Computed values

Zn2AlTaN4 (I-42m, #121) (temperature: 300) was studied in Boltzmann equation in the hybrid HSE06, where its orientationally averaged κph at room temperature from the BTE with HSE06 force constants equals 44.34 W m-1 K-1, its HSE06-BTE phonon thermal conductivity at room temperature, minimised over all directions equals 41.88 W m-1 K-1, its lattice thermal conductivity anisotropy ratio κ_max/κ_min at room temperature (BTE, HSE06) equals 1.09, its mean ratio of phonon linewidth to phonon frequency at room temperature from the Boltzmann equation with HSE06 force constants equals 0.78 % and its off-diagonal share of the lattice thermal conductivity at room temperature in an HSE06 BTE calculation equals 0.31 %.

ringwoodite (Mg2SiO4) (temperature: 300) was studied in Boltzmann equation in the hybrid HSE06, where its orientationally averaged κph at room temperature from the BTE with HSE06 force constants equals 30.25 W m-1 K-1, its HSE06-BTE phonon thermal conductivity at room temperature, minimised over all directions equals 30.25 W m-1 K-1, its lattice thermal conductivity anisotropy ratio κ_max/κ_min at room temperature (BTE, HSE06) equals 1.00, its mean ratio of phonon linewidth to phonon frequency at room temperature from the Boltzmann equation with HSE06 force constants equals 0.87 % and its off-diagonal share of the lattice thermal conductivity at room temperature in an HSE06 BTE calculation equals 2.14 %. Measurements on Mg2SiO4 (forsterite, Pnma) find a thermal conductivity of 3.3 W/(m K) (ceramic).

ordered Mg0.5Hg0.5Te (I-42d, #122) (temperature: 300) was studied in Boltzmann equation in the hybrid HSE06, where its orientationally averaged κph at room temperature from the BTE with HSE06 force constants equals 1.20 W m-1 K-1, its smallest principal value of the lattice thermal conductivity tensor at room temperature (HSE06) equals 1.17 W m-1 K-1, its lattice thermal conductivity anisotropy ratio κ_max/κ_min at room temperature (BTE, HSE06) equals 1.03, its mean ratio of phonon linewidth to phonon frequency at room temperature from the Boltzmann equation with HSE06 force constants equals 3.12 % and its off-diagonal share of the lattice thermal conductivity at room temperature in an HSE06 BTE calculation equals 5.86 %.

Ti(CO3)2 (Pa-3) (temperature: 300) was studied in Boltzmann equation in the hybrid HSE06, where its orientationally averaged κph at room temperature from the BTE with HSE06 force constants equals 1.40 W m-1 K-1, its HSE06-BTE phonon thermal conductivity at room temperature, minimised over all directions equals 1.40 W m-1 K-1, its lattice thermal conductivity anisotropy ratio κ_max/κ_min at room temperature (BTE, HSE06) equals 1.00, its mean ratio of phonon linewidth to phonon frequency at room temperature from the Boltzmann equation with HSE06 force constants equals 6.39 % and its off-diagonal share of the lattice thermal conductivity at room temperature in an HSE06 BTE calculation equals 47.22 %.

rutile GeO2 (P42/mnm, #136) (temperature: 300) was studied in Boltzmann equation in the hybrid HSE06, where its orientationally averaged κph at room temperature from the BTE with HSE06 force constants equals 46.40 W m-1 K-1, its HSE06-BTE phonon thermal conductivity at room temperature, minimised over all directions equals 38.25 W m-1 K-1, its lattice thermal conductivity anisotropy ratio κ_max/κ_min at room temperature (BTE, HSE06) equals 1.64, its mean ratio of phonon linewidth to phonon frequency at room temperature from the Boltzmann equation with HSE06 force constants equals 0.90 % and its off-diagonal share of the lattice thermal conductivity at room temperature in an HSE06 BTE calculation equals 1.00 %. Measurements on GeO2 (P42/mnm) find a thermal conductivity of 52.9 W/(m K) (film, 1100 nm, along c, 300 K, time-domain thermoreflectance).

Within Boltzmann equation in the hybrid HSE06, CaCd4Te5 (I-4m2, #119) (temperature: 300) is found to have an orientationally averaged κph at room temperature from the BTE with HSE06 force constants of 2.59 W m-1 K-1, a HSE06-BTE phonon thermal conductivity at room temperature, minimised over all directions of 1.41 W m-1 K-1, a lattice thermal conductivity anisotropy ratio κ_max/κ_min at room temperature (BTE, HSE06) of 2.26, a mean ratio of phonon linewidth to phonon frequency at room temperature from the Boltzmann equation with HSE06 force constants of 2.19 % and an off-diagonal share of the lattice thermal conductivity at room temperature in an HSE06 BTE calculation of 4.05 %.

Ag2ZnSiTe4 (I-4, #82) (temperature: 300) was studied in Boltzmann equation in the hybrid HSE06, where its orientationally averaged κph at room temperature from the BTE with HSE06 force constants equals 1.39 W m-1 K-1, its HSE06-BTE phonon thermal conductivity at room temperature, minimised over all directions equals 1.39 W m-1 K-1, its lattice thermal conductivity anisotropy ratio κ_max/κ_min at room temperature (BTE, HSE06) equals 1.01, its mean ratio of phonon linewidth to phonon frequency at room temperature from the Boltzmann equation with HSE06 force constants equals 3.50 % and its off-diagonal share of the lattice thermal conductivity at room temperature in an HSE06 BTE calculation equals 6.00 %.

Within Boltzmann equation in the hybrid HSE06, LiScO2 (I41/amd) (temperature: 300) is found to have an orientationally averaged κph at room temperature from the BTE with HSE06 force constants of 6.05 W m-1 K-1, a HSE06-BTE phonon thermal conductivity at room temperature, minimised over all directions of 5.95 W m-1 K-1, a lattice thermal conductivity anisotropy ratio κ_max/κ_min at room temperature (BTE, HSE06) of 1.03, a mean ratio of phonon linewidth to phonon frequency at room temperature from the Boltzmann equation with HSE06 force constants of 5.70 % and an off-diagonal share of the lattice thermal conductivity at room temperature in an HSE06 BTE calculation of 11.31 %.

LiAlTe2 (I-42d) (temperature: 300) was studied in Boltzmann equation in the hybrid HSE06, where its orientationally averaged κph at room temperature from the BTE with HSE06 force constants equals 7.38 W m-1 K-1, its HSE06-BTE phonon thermal conductivity at room temperature, minimised over all directions equals 6.65 W m-1 K-1, its lattice thermal conductivity anisotropy ratio κ_max/κ_min at room temperature (BTE, HSE06) equals 1.33, its mean ratio of phonon linewidth to phonon frequency at room temperature from the Boltzmann equation with HSE06 force constants equals 1.25 % and its off-diagonal share of the lattice thermal conductivity at room temperature in an HSE06 BTE calculation equals 1.26 %.

Mg2W3O8 (P63mc, #186) (temperature: 300) was studied in Boltzmann equation in the hybrid HSE06, where its orientationally averaged κph at room temperature from the BTE with HSE06 force constants equals 19.41 W m-1 K-1, its HSE06-BTE phonon thermal conductivity at room temperature, minimised over all directions equals 10.40 W m-1 K-1, its lattice thermal conductivity anisotropy ratio κ_max/κ_min at room temperature (BTE, HSE06) equals 2.30, its mean ratio of phonon linewidth to phonon frequency at room temperature from the Boltzmann equation with HSE06 force constants equals 0.70 % and its off-diagonal share of the lattice thermal conductivity at room temperature in an HSE06 BTE calculation equals 1.00 %.

zircon-type LuVO4 (temperature: 300) was studied in Boltzmann equation in the hybrid HSE06, where its orientationally averaged κph at room temperature from the BTE with HSE06 force constants equals 6.44 W m-1 K-1, its HSE06-BTE phonon thermal conductivity at room temperature, minimised over all directions equals 5.97 W m-1 K-1, its lattice thermal conductivity anisotropy ratio κ_max/κ_min at room temperature (BTE, HSE06) equals 1.24 and its mean ratio of phonon linewidth to phonon frequency at room temperature from the Boltzmann equation with HSE06 force constants equals 2.27 %. Experiment gives LuVO4 (I41/amd) a thermal conductivity of 8 W/(m K) (single crystal, along c, undoped, approximate literature average).

Mo2O3 (R-3c) (temperature: 300) was studied in Boltzmann equation in the hybrid HSE06 (remark: without scattering by spins, k-mesh untested), where its orientationally averaged κph at room temperature from the BTE with HSE06 force constants equals 9.43 W m-1 K-1, its HSE06-BTE phonon thermal conductivity at room temperature, minimised over all directions equals 5.33 W m-1 K-1 and its lattice thermal conductivity anisotropy ratio κ_max/κ_min at room temperature (BTE, HSE06) equals 3.31.